Simulation summary

| crystal | symmetry | system | theory | remark | result | lab value |
|---|---|---|---|---|---|---|
| PbZnO2 | P4mm, no. 99 | 2D form, 1 layer | rVV10 | - | cleavage energy 0.43 J m-2 | - |
| LuSCl | Pmmn, no. 59 | - | G0W0@r²SCAN | - | minimum direct band gap Eg (G0W0 on r2SCAN) 4.66 eV; Eg,dir − Eg (G0W0 on r2SCAN) 0.00 eV | - |
| LiAgAu2 | P4/mmm | wavelength: 633, thickness: 10 | PBEsol, from the optical spectrum | - | intraband plasma frequency 7.03 eV | - |
| Ba2NdFeO5 | P21/c, no. 14 | - | r²SCAN+U | 4f levels left out | computed minimum direct band gap 3.30 eV | - |
| Cs3AcCl6 | P21/c, no. 14 | - | DFT-PBE | - | density 3.21 g/cm^3; energy above the convex hull of competing phases 10 meV/atom; atomisation energy per atom 3.69 eV atom⁻¹ | - |
| Nb | Im-3m | - | DFT-PBE | doubtful | electronic density of states near the Fermi level (within about 0.4 eV) 1.401 states/eV per atom | - |
| Pd2Pb15 | I4/m, no. 87 | - | DFT-r2SCAN | - | V/N 29.4 Å3/atom | - |
| BaTiO2S | Pmm2, no. 25 | -2.4% biaxial strain in the (010) plane | MACE-MPA-0+D3(BJ) (machine-learned potential) | - | wavenumber of the lowest-lying optical phonon at the Brillouin zone centre (negative if imaginary) -69.04 cm⁻¹ | - |
| RbAg5Se3 | P4/nbm, no. 125 | - | r²SCAN+rVV10 | - | density 7.15 g/cm^3; energy above the convex hull of competing phases -2 meV/atom; atomisation energy per atom 3.14 eV atom⁻¹; total DOS at the Fermi energy 0.06 per eV per atom | - |
| theta-TaN | P-6m2, no. 187 | - | DFT-r2SCAN | - | V/N 10.8 Å3/atom | volume = 10.78 Å³/atom (diffraction) |
| CsAu3 | P6/mmm, no. 191 | - | DFT-r2SCAN | - | smallest eigenvalue of the plasma frequency tensor 1.47 eV; α_sol (flat surface) 62 %; plasmonic quality factor −ε1/ε2 at 555 nm 0.00; spectral reflectance at 555 nm 36 %; reflectivity difference ΔR between polarisations at λ = 555 nm 35 points | - |
| La2GeBr2 | R-3m, no. 166 | 2D form, 2 layers | PET-OMAD-S+D3(BJ) (machine-learned potential) | - | cleavage energy 0.39 J m-2 | - |